Measured properties

HoRhSn (Fe2P type, P-62m, Z = 3, X-ray diffraction) | measured | conventional cell volume 183.9 Å³
BaNb7O9 (P4/mmm, 17 atoms per cell, diffraction) | measured | conventional cell volume 218.7 Å³
Cs2LiNbS4 (P-1, 16 atoms per cell, diffraction) | measured | conventional cell volume 485.9 Å³
Li (Im-3m, 2 atoms per cell, 293 K, diffraction) | measured | conventional cell volume 43.27 Å³
YbNi5 (P6/mmm, 6 atoms per cell, diffraction) | measured | conventional cell volume 80.61 Å³
Sr(H2O)6Br2 (P321, 21 atoms per cell) | measured | conventional cell volume 242.3 Å³
YAlSi (Cmcm, Z = 4, diffraction) | measured | conventional cell volume 234.8 Å³
RbHoS2 (R-3m, hexagonal axes, Z = 3, 293 K, diffraction) | measured | conventional cell volume 322.4 Å³
Sn2Bi2Te5 (P-3m1, Z = 1, powder X-ray diffraction) | measured | conventional cell volume 297.7 Å³
Rb2H4Pd (P42/mnm, Z = 2, diffraction) | measured | conventional cell volume 288.4 Å³
K4Nb6O17 (Pna21, 108 atoms per cell, diffraction) | measured | conventional cell volume 1680 Å³
In2O3 (R-3c, hexagonal axes, 30 atoms per cell, diffraction) | measured | conventional cell volume 378.3 Å³
LiH3C3O3 (C2/m, 80 atoms per cell, 293 K, diffraction) | measured | conventional cell volume 728.4 Å³
PdAs2 (Pa-3, 12 atoms per cell, X-ray diffraction) | measured | conventional cell volume 214.2 Å³
SrMgNiH4 (P213, Z = 4, diffraction) | measured | conventional cell volume 327.8 Å³
PuB (Fm-3m, Z = 4, diffraction) | measured | conventional cell volume 119.1 Å³